First-principles data

r2SCAN meta-GGA gives GaFeMn$_{14}$ (No. 65) a volume of 14.3 Å^3/atom.

r2SCAN meta-GGA predicts that LaCo2Al10 (Cmcm) has a volume of 15.7 Å^3/atom.

r2SCAN meta-GGA gives Ti$_3$AlRbO$_8$ (No. 8) a volume of 11.4 Å^3/atom.

r²SCAN+D4 predicts that AlTaSi (No. 63) has a volume of 15.2 Å^3/atom.

PET-OMat-S (machine-learned potential) predicts that Al$_4$Ni$_5$Zr (No. 123) has a volume of 12.8 Å^3/atom.

HSE06 hybrid DFT predicts that PbMn13SeS13 (P1) has a volume of 18.5 Å^3/atom.

r²SCAN+rVV10 predicts that RhNiSr$_2$Ge$_2$ (No. 72) has a volume of 24.1 Å^3/atom.

r²SCAN+rVV10 gives HgAsF$_6$Br (No. 1) a volume of 16.0 Å^3/atom.

PET-OMAD-S (machine-learned potential) gives GaAl$_2$In$_5$Ba$_2$ (No. 115) a volume of 26.6 Å^3/atom.

optB88-vdW predicts that CuVTi$_2$ (No. 131) has a volume of 14.5 Å^3/atom.

HSE06 hybrid DFT gives Mg$_6$Sb$_2$N (No. 225) a volume of 19.4 Å^3/atom.

r²SCAN+U predicts that Ni$_2$BaSiO$_6$ (No. 12) has a volume of 12.2 Å^3/atom.

r²SCAN+U predicts that NpCd$_2$CaO$_6$ (No. 146) has a volume of 14.1 Å^3/atom.

MACE-MPA-0 (machine-learned potential) predicts that CdSiGeO$_5$ (No. 15) has a volume of 11.0 Å^3/atom.

r2SCAN meta-GGA predicts that PdY$_2$Ge$_3$ (No. 25) has a volume of 20.7 Å^3/atom.

r2SCAN meta-GGA gives Ni4Rh4Cu (I4/mmm) a volume of 12.3 Å^3/atom.

r²SCAN+U gives Np$_2$SrBaO$_6$ (No. 65) a volume of 16.7 Å^3/atom.

r2SCAN meta-GGA gives Sn$_3$ZnIr$_2$Ca$_2$ (No. 8) a volume of 21.6 Å^3/atom.

SOGGA gives α-PbO2-type SnO$_2$ (No. 60) a volume of 11.9 Å^3/atom. Experimentally, SnO2 (P42/mnm) has a volume of 11.92 Å³/atom (diffraction).

r²SCAN+rVV10 predicts that MoV$_2$O$_8$ (No. 35) has a volume of 12.9 Å^3/atom. Experimentally, MoV2O8 (Cmm2) has a volume of 13.18 Å³/atom (diffraction).

r2SCAN meta-GGA gives SnGeO$_4$ (No. 60) a volume of 10.6 Å^3/atom.

r²SCAN+rVV10 predicts that Ta$_2$Se (No. 129) has a volume of 18.9 Å^3/atom. Experimentally, it has a volume of 18.67 Å³/atom (diffraction).

r2SCAN meta-GGA gives In$_2$AgCu (No. 44) a volume of 19.6 Å^3/atom.

r²SCAN+rVV10 gives ZrAg$_3$CsSe$_4$ (No. 215) a volume of 32.3 Å^3/atom.